[PBE0] Bi2Te3 in No. 164: computed band gap = 1.68 eV; vs experiment: Bi2Te3 (R-3m): optical gap = 0.2 eV (infrared transmission and reflection)
[HSE06] (10-10)-oriented Ba2Ag3In6 surface in No. 189, 7.4 Å film: computed band gap = 0.00 eV
[HSE06] blue gold (AuIn2), -1.5% uniaxial strain along [111]: computed band gap = 0.00 eV; vs experiment: unstrained AuIn2 (Fm-3m): band gap = 0 eV (a metal, no gap)
[rVV10] FeGeO3 in No. 51, on the lattice of CuGeO3: computed band gap = 0.00 eV